Simulation summary

[r2SCAN] rock-salt LiCl (Fm-3m): V/N = 17 A^3/atom; vs observed: volume = 17.00 Å³/atom (diffraction)
[PET-OMAD-S (machine-learned potential)] SnSi₂ (I4̄m2, tetragonal): V/N = 24 A^3/atom
[r2SCAN] LiMo₂N₃ (P6₃/mmc, hexagonal): V/N = 10 A^3/atom
[PET-OMat-S (machine-learned potential)] GaIn₂As₂Sb (I4̄m2, tetragonal): V/N = 30 A^3/atom
[r2SCAN] Rb₂BaHgF₆ (P2₁/c, monoclinic): V/N = 21 A^3/atom
[r2SCAN+U] CsFeF₄ (I4̄2m, tetragonal): V/N = 24 A^3/atom
[PBEsol] copper dialuminide (Cmcm, orthorhombic): V/N = 14 A^3/atom; vs observed: CuAl2 (I4/mcm): volume = 14.96 Å³/atom (diffraction)
[r2SCAN+rVV10] KBa₂NPo (Cmcm, orthorhombic): V/N = 33 A^3/atom
[MACE-MPA-0 (machine-learned potential)] B2 PdCu (Pm-3m), +1% uniaxial strain along [110]: V/N = 14 A^3/atom; vs observed: unstrained PdCu (Pm-3m): volume = 13.34 Å³/atom (diffraction)
[r2SCAN+U] CaLa2CoO6 (R-3): V/N = 13 A^3/atom
[r2SCAN+rVV10] CaAc₂Te₄ (I4̄2d, tetragonal): V/N = 34 A^3/atom
[r2SCAN] Pd₅CdSe (P4/mmm, tetragonal): V/N = 16 A^3/atom
[PBEsol] ordered Ga₀.₅Al₀.₅N (P3m1, trigonal): V/N = 11 A^3/atom
[r2SCAN] TmHg₂Zn (Fm3̄m, cubic): V/N = 21 A^3/atom
[r2SCAN] Li₂V₇O₉ (C2/m, monoclinic): V/N = 9 A^3/atom
[PBEsol] InVNAs (P3m1, trigonal) (remark: doubtful): V/N = 17 A^3/atom
[PET-MAD-S 1.6 (machine-learned potential)] LiNbO2 (P63/mmc), at 8 GPa: V/N = 9 A^3/atom; vs observed: LiNbO2 (P63/mmc) at ambient pressure: volume = 9.66 Å³/atom (diffraction)
[PBE] fcc technetium: V/N = 14 A^3/atom; vs observed: Tc (P63/mmc): volume = 14.30 Å³/atom (diffraction)
[r2SCAN+rVV10] rhodium vanadate (P4̄2₁m, tetragonal): V/N = 10 A^3/atom
[r2SCAN+rVV10] α′-NaV₂O₅: V/N = 12 A^3/atom; vs observed: volume = 12.12 Å³/atom (diffraction)
[PBE] ordered GaP₀.₅As₀.₅ (P3m1, trigonal): V/N = 22 A^3/atom
[r2SCAN] KNa₂B₃O₆ (P2₁/c, monoclinic): V/N = 12 A^3/atom
[PET-OMAD-S (machine-learned potential)] ordered Cd₀.₅Zn₀.₅O (P3m1, trigonal): V/N = 14 A^3/atom
[PET-OMAD-S (machine-learned potential)] zirconium (Fm3̄m, cubic): V/N = 22 A^3/atom; vs observed: Zr (Im-3m): volume = 23.72 Å³/atom (diffraction)